Simulation summary

HSE06 gives AgGeSeS<sub>2</sub> (C2/m) a calculated band-gap energy of 0.00 eV.
r2SCAN gives Co2Rh3Pd (Cmcm) a calculated band-gap energy of 0.00 eV.
LDA gives InAl<sub>3</sub>P<sub>4</sub> (Pmm2) a calculated band-gap energy of 1.36 eV.
HSE06 gives Sr3CaMnO6 (R-3c) a calculated band-gap energy of 4.09 eV.
DD-r2SCANH gives KZrF<sub>5</sub> (Immm) (-0.5% biaxial strain in the (001) plane) a calculated band-gap energy of 12.81 eV.
GW (G₀W₀@r2SCAN) predicts that otavite (CdCO<sub>3</sub>) (R-3c) has a calculated band-gap energy of 5.65 eV.
HSE06 predicts that Sc<sub>2</sub>HfO (P6<sub>3</sub>/mmc) has a calculated band-gap energy of 0.00 eV.
HSE06 gives Na<sub>2</sub>CaNpBr<sub>8</sub> (P2/m) a calculated band-gap energy of 2.35 eV.
HSE06 gives BaCaBr<sub>4</sub> (P2/c) a calculated band-gap energy of 5.74 eV.
DD-PBE0 gives CsPN2 (Fd-3m) a calculated band-gap energy of 4.50 eV.
LDA gives wurtzite InP a calculated band-gap energy of 0.67 eV. In experiments on InP (P63mc), the band gap is 1.42 eV (nanostructure, 300 K, photoluminescence).
BLYP gives Nb<sub>6</sub>PdGa (Pm-3) a calculated band-gap energy of 0.00 eV.
HSE06 gives Rb3Pu3NbS8 (R-3m) a calculated band-gap energy of 0.77 eV.
HSE06 gives Bi<sub>3</sub>InSe<sub>6</sub> (R3m) a calculated band-gap energy of 0.97 eV. In experiments on Bi1.5In0.5Se3 (alloy, R-3m), the band gap is 0.6 eV (film, optical).
PBEsol predicts that delafossite AgGaO<sub>2</sub> (R-3m) has a calculated band-gap energy of 0.65 eV. In experiments on it, the optical gap is 2.38 eV (optical onset).
HSE06 predicts that SrMg<sub>30</sub>ZnO<sub>32</sub> (P4/mmm) has a calculated band-gap energy of 5.66 eV.
evGW0@r2SCAN predicts that Sr<sub>2</sub>Ta<sub>2</sub>O<sub>7</sub> (C2/m) has a calculated band-gap energy of 6.60 eV. Experimentally, Sr2Ta2O7 (Cmcm) has a band gap of 4.6 eV (powder).
PBEsol predicts that NaZnAs (P-6m2) (remark: doubtful: the gap is so narrow that the bands may be crossed or inverted) has a calculated band-gap energy of 0.11 eV.
HSE06 gives CdHfF<sub>6</sub> (Fm-3m) (on the lattice of ZnHfF6) (remark: doubtful: two programs disagree under PBEsol) a calculated band-gap energy of 7.98 eV.
RS-DDH gives Ca<sub>5</sub>SeS<sub>3</sub>Te (Cm) a calculated band-gap energy of 3.32 eV.
HSE06 gives Hf2PdAu (Fm-3m) a calculated band-gap energy of 0.00 eV.
DD-RSH-CAM predicts that SiS (Cmcm) has a calculated band-gap energy of 1.11 eV.
HSE06 predicts that LaYO<sub>2</sub>Te (I4mm) has a calculated band-gap energy of 2.26 eV.
HSE06 gives Hf<sub>2</sub>MnAu (P4/mmm) (on the lattice of Hf2MoAu) a calculated band-gap energy of 0.00 eV.
HSE06 gives Tl<sub>2</sub>HgPaI<sub>6</sub> (R3) a calculated band-gap energy of 3.08 eV.
r2SCAN gives Cd<sub>6</sub>S<sub>5</sub>Se (Pmm2) a calculated band-gap energy of 1.35 eV.
r2SCAN predicts that Zr2ZnAs (Amm2) has a calculated band-gap energy of 0.00 eV.
r2SCAN predicts that BaS8 (C2) has a calculated band-gap energy of 2.28 eV.
HSE06 predicts that Zr<sub>6</sub>In<sub>2</sub>N (Fm-3m) has a calculated band-gap energy of 0.00 eV.
LDA gives Y<sub>6</sub>Ge<sub>2</sub>TeSe<sub>3</sub> (C2) a calculated band-gap energy of 0.00 eV.
HSE06 gives BiSc<sub>5</sub>Se<sub>4</sub> (Immm) a calculated band-gap energy of 0.00 eV.
HSE06 gives Pr<sub>2</sub>Fe<sub>2</sub>O<sub>3</sub>S<sub>2</sub> (I4/mmm) (remark: 4f levels left out) a calculated band-gap energy of 3.01 eV.